Computed values

CuLiP3O9 [P-1] by r2SCAN meta-GGA -> saturation magnetisation μ_0M_s 0.069 T
Pu2CsBr6 [C2/m] by r²SCAN+rVV10 -> saturation magnetisation μ_0M_s 0.34 T
Al6Fe6Hf [Immm] by r2SCAN meta-GGA -> saturation magnetisation μ_0M_s 0.78 T, DOS spin polarization at EF -8 %
Co3CrSc2 [P6_3/mmc] by r2SCAN meta-GGA -> saturation magnetisation μ_0M_s 0.46 T, DOS spin polarization at EF 4 %
Y3Mn2Co7 [R-3m] by r2SCAN meta-GGA -> saturation magnetisation μ_0M_s 0.99 T, DOS spin polarization at EF -53 %
EuLiP3O9 [P-1] by r2SCAN meta-GGA -> saturation magnetisation μ_0M_s 0.47 T
RhAg6F12 [R-3] by r2SCAN meta-GGA -> saturation magnetisation μ_0M_s 0.13 T, DOS spin polarization at EF -100 %
NiFe2Br6Cl2 [P-3] by r²SCAN+U+rVV10 -> saturation magnetisation μ_0M_s 0.29 T
PuO2(SO4) (plutonyl sulfate) [P2_1/c] by r2SCAN meta-GGA -> saturation magnetisation μ_0M_s 0.18 T
Pd5NbAs [P4/mmm] by r2SCAN meta-GGA -> saturation magnetisation μ_0M_s 0.053 T, DOS spin polarization at EF 39 %
LiCdMoF6 [P-31c] by r²SCAN+U -> saturation magnetisation μ_0M_s 0.30 T
Cs2NaAmI6 [Fm-3m] by r²SCAN+rVV10 -> saturation magnetisation μ_0M_s 0.15 T
AgOsOCl4 [P-1] by r²SCAN+rVV10 -> saturation magnetisation μ_0M_s 0.045 T, DOS spin polarization at EF -23 %
Pd6Ni2Fe [P-3] by r2SCAN meta-GGA -> saturation magnetisation μ_0M_s 0.65 T, DOS spin polarization at EF -63 %
YCo4 [I4/mmm] by r2SCAN meta-GGA -> saturation magnetisation μ_0M_s 1.04 T, DOS spin polarization at EF -50 %
MnFeCoGa [Pmmm] by r2SCAN meta-GGA -> saturation magnetisation μ_0M_s 1.73 T, DOS spin polarization at EF -50 %; vs observed: MnFeCoGa (F-43m): saturation moment per atom = 0.8 μB (5 K, SQUID magnetometry)
Cs2MnFe(CN)6 [Fm-3m] by r2SCAN meta-GGA -> saturation magnetisation μ_0M_s 0.20 T
Au2ZrMg [P4/mmm] by r2SCAN meta-GGA -> saturation magnetisation μ_0M_s 0.11 T, DOS spin polarization at EF 23 %
ZnMn2Te4 [Fd-3m] by r²SCAN+rVV10 -> saturation magnetisation μ_0M_s 0.50 T, DOS spin polarization at EF 99 %
PtRhO4 [I41md] by r2SCAN meta-GGA -> saturation magnetisation μ_0M_s 0.16 T, DOS spin polarization at EF -33 %
IrU2C2 [I4/mmm] by r2SCAN meta-GGA -> saturation magnetisation μ_0M_s 0.40 T, DOS spin polarization at EF 64 %
C30H40CoN6 [P-1] by r²SCAN+rVV10 -> saturation magnetisation μ_0M_s 0.017 T
PaSc2Cs2S6 [C2/m] by r²SCAN+rVV10 -> saturation magnetisation μ_0M_s 0.037 T
NpAc2Cs3Te6 [C2/m] by r²SCAN+rVV10 -> saturation magnetisation μ_0M_s 0.088 T